* Sr4Rh3C5 in C2/m: DFT (r2SCAN) hull distance 0.0 meV/atom, E_coh 5.38 eV per atom, density of states at the Fermi level 0.26 per eV per atom, bare Sommerfeld coefficient 7.2 mJ/(mol K²), ρ 5.23 g/cm³
* LiCr(CO3)2 in R-3, element: Li: harmonic phonons (r²SCAN+U, with PBEsol+U's Born charges) ratio of upper to lower edge of the lowest phonon band gap (r2SCAN+U, 1 if no gap) 1.02, zero-point energy (r2SCAN+U) 111.4 meV/atom, vibrational contribution to the entropy at T = 298 K from r2SCAN with a Hubbard U correction 127 J/(mol K), r2SCAN+U harmonic constant-volume heat capacity at 298 K 147 J/(mol K), centroid of the Li partial vibrational DOS (r2SCAN+U) 288 cm⁻¹, r2SCAN+U mean force constant of Li 36 N/m
* NiAs-type palladium monotelluride (PdTe), ε_[0001] = -2.25%, uniaxial: PBEsol+DMFT Sommerfeld coefficient γ 2.722 mJ/(mol K²); vs measured: PdTe (P63/mmc): Sommerfeld coefficient 6.3 mJ/(mol K²) (below 10 K, from the heat capacity, on a polycrystal)
* Hf2PNS in P3m1: PET-MAD, harmonic, on a structure that the potential relaxed and DFT didn't first phononic band gap edge ratio from a machine-learned interatomic potential (upper/lower, 1 when there is no gap) 1, zero-point vibrational energy (ZPVE) from a machine-learning interatomic potential 50.5 meV/atom, vibrational entropy at 298 K from a machine-learning potential 130.5 J/(mol K)
* CuGeSiP3 in Cm: DFT (r2SCAN) constant-volume heat capacity at 50 K 22.8 J/(mol K), constant-volume heat capacity at 100 K 59.4 J/(mol K), constant-volume heat capacity at 200 K 106.8 J/(mol K), constant-volume heat capacity at 298 K 126.6 J/(mol K), constant-volume heat capacity at 600 K 143.4 J/(mol K), constant-volume heat capacity at 1000 K 147.0 J/(mol K)
* V6W3Mo in P21/m: DFT (r2SCAN) hull distance 6 meV/atom, E_coh 5.83 eV per atom, density of states at the Fermi level 0.87 per eV per atom, bare Sommerfeld coefficient 20.5 mJ/(mol K²), ρ 11.12 g/cm³, DFT+SOC formation energy -0.069 eV per atom
* Fe3WSi2 in P4/mmm, P = 12 GPa: PBEsol+DMFT Sommerfeld coefficient γ 7.644 mJ/(mol K²)
* PtEuGe3 in I4mm: DFT (r2SCAN) hull distance 0.0 meV/atom, E_coh 4.59 eV per atom, density of states at the Fermi level 0.38 per eV per atom, bare Sommerfeld coefficient 4.55 mJ/(mol K²), ρ 9.33 g/cm³, DFT+SOC formation energy -0.688 eV per atom
* ZnYLa2S5 in Cmc21: DFT (r2SCAN) hull distance 61 meV/atom, E_coh 5.26 eV per atom, density of states at the Fermi level 0.17 per eV per atom, bare Sommerfeld coefficient 3.69 mJ/(mol K²), ρ 4.85 g/cm³
* Ga6Ni6Y in Immm: DFT (r2SCAN) hull distance 8 meV/atom, E_coh 4.25 eV per atom, density of states at the Fermi level 0.56 per eV per atom, bare Sommerfeld coefficient 17.3 mJ/(mol K²), ρ 8.19 g/cm³
* VScSb in Pnma: DFT (r2SCAN) hull distance 104 meV/atom, E_coh 4.39 eV per atom, density of states at the Fermi level 0.50 per eV per atom, bare Sommerfeld coefficient 3.54 mJ/(mol K²), ρ 5.93 g/cm³, DFT+SOC formation energy -0.641 eV per atom
* diamond-cubic germanium (Ge) in Fd-3m: DFT-LDA average linear thermal expansion coefficient at room temperature 5.988 10⁻⁶/K, mean Gruneisen parameter ⟨γ⟩ (300 K) 0.752, Cp (300 K) 23.16 J/(mol K), entropy at 298.15 K 31.88 J/(mol K); vs measured: linear thermal expansion coefficient 6.1 10⁻⁶/K (cubic), Grüneisen parameter 0.72 (at normal volume (V/V0 = 1)), heat capacity 23.3 J/(mol K) (diamond cubic, 300 K), standard entropy 31.1 J/(mol K) (cubic, 298 K)
* RhNi3Si4 in Pm: r²SCAN, harmonic band-edge frequency ratio f_upper/f_lower of the first phononic bandgap calculated with r2SCAN (1 if no gap exists) 1, phonon zero-point energy computed with the r2SCAN functional 47.3 meV/atom, S_vib(298 K, r2SCAN) 192.0 J/(mol K)
* VW2TaP4 in P-6m2: PBEsol+DMFT Sommerfeld coefficient γ 11.008 mJ/(mol K²)
* Mn2Mo4Si5 in Ibam: a learned potential, harmonic, at constant volume, without any electrons' part, on a structure that the potential relaxed and DFT didn't harmonic heat capacity at 298 K by a learned potential 238 J/(mol K)
* Cu3Al with Ni on 9 of 18 Cu sites and Zn on 1 of 6 Al sites: DFT (r2SCAN) relative volume of formation -5.94 %, formation energy relative to the pure elements -0.293 eV/atom, energy with respect to the most stable combination of other phases 0.036 eV/atom
* ThPo2Br2 in C2/m: r²SCAN+rVV10 hull distance 24 meV/atom, E_coh 4.15 eV per atom, density of states at the Fermi level 0.21 per eV per atom, bare Sommerfeld coefficient 2.40 mJ/(mol K²), ρ 7.53 g/cm³, DFT+SOC formation energy -1.273 eV per atom
* fluorite-type In2Au: DFT (r2SCAN) hull distance 0.0 meV/atom, E_coh 3.05 eV per atom, density of states at the Fermi level 0.33 per eV per atom, bare Sommerfeld coefficient 2.31 mJ/(mol K²), ρ 9.99 g/cm³, DFT+SOC formation energy -0.330 eV per atom; vs measured: Sommerfeld coefficient 3.15 mJ/(mol K²), density 10.3 g/cm³, formation enthalpy -0.26 eV/atom (298.15 K)
* Mn6Ta5Hf in Cmmm, (010) surface plane, film thickness 19.4 Å: PBEsol+DMFT Sommerfeld coefficient γ 45.02 mJ/(mol K²)
* AgLa3GeS7 in P63: DFT (r2SCAN) phonon entropy at 50 K 42 J/(mol K), phonon entropy at 100 K 131 J/(mol K), phonon entropy at 200 K 282 J/(mol K), phonon entropy at 298 K 388 J/(mol K), phonon entropy at 600 K 588 J/(mol K), phonon entropy at 1000 K 738 J/(mol K)
* Tl3SbO7 in Cmcm: DFT (r2SCAN) hull distance 5 meV/atom, E_coh 3.64 eV per atom, density of states at the Fermi level 0.03 per eV per atom, bare Sommerfeld coefficient 0.8 mJ/(mol K²), ρ 9.63 g/cm³, DFT+SOC formation energy -0.997 eV per atom
* Fe13Si2 in P-1: DFT (r2SCAN) hull distance 9 meV/atom, E_coh 4.79 eV per atom, density of states at the Fermi level 0.47 per eV per atom, bare Sommerfeld coefficient 16.5 mJ/(mol K²), ρ 7.50 g/cm³
* GaTi3C in Pm-3m: PBEsol+DMFT Sommerfeld coefficient γ 8.495 mJ/(mol K²)
* YbLaSe3 in Cmcm: r²SCAN+rVV10 hull distance 34 meV/atom, E_coh 5.05 eV per atom, density of states at the Fermi level 0.30 per eV per atom, bare Sommerfeld coefficient 3.50 mJ/(mol K²), ρ 6.81 g/cm³, DFT+SOC formation energy -2.150 eV per atom
* a-Ta0.86Nb0.14O2.5: r²SCAN+rVV10 (remark: a learned potential made the glass) vibrational entropy at room temperature 2.44 k_B per atom, E_ZPE 71.5 meV/atom
* SnYSi in Cmcm, element: Sn: r²SCAN, harmonic, at constant volume harmonic heat capacity at 298 K by r2SCAN 70.2 J/(mol K)
* TaPd8 in I4/mmm, (100) surface, 4.1 Å film: PBEsol+DMFT Sommerfeld coefficient γ 9.702 mJ/(mol K²)
* Rh2ZnAl in P4/mmm: PBEsol+DMFT Sommerfeld coefficient γ 2.904 mJ/(mol K²)
* PdPb2: DFT (r2SCAN) relative volume of formation -8.22 %, formation energy relative to the pure elements -64.2 kJ/mol, energy with respect to the most stable combination of other phases -17.7 kJ/mol, Young's modulus 54.2 GPa, bulk modulus B 74 GPa, shear modulus of elasticity 20 GPa
* Pt4PdCo4 in I4/mmm: DFT (r2SCAN) hull distance 56 meV/atom, E_coh 5.16 eV per atom, density of states at the Fermi level 0.72 per eV per atom, bare Sommerfeld coefficient 15.21 mJ/(mol K²), ρ 15.36 g/cm³, DFT+SOC formation energy -0.067 eV per atom
* a-SiCaOxNy (Si:Ca = 76:24, O:N = 48:52): r²SCAN+rVV10 (remark: a learned potential made the glass) vibrational entropy at room temperature 1.64 k_B per atom, E_ZPE 98.6 meV/atom
* PdLi2P2O7 in Imma: DFT (r2SCAN) constant-volume heat capacity at 50 K 26 J/(mol K), constant-volume heat capacity at 100 K 70 J/(mol K), constant-volume heat capacity at 200 K 145 J/(mol K), constant-volume heat capacity at 298 K 193 J/(mol K), constant-volume heat capacity at 600 K 259 J/(mol K), constant-volume heat capacity at 1000 K 283 J/(mol K)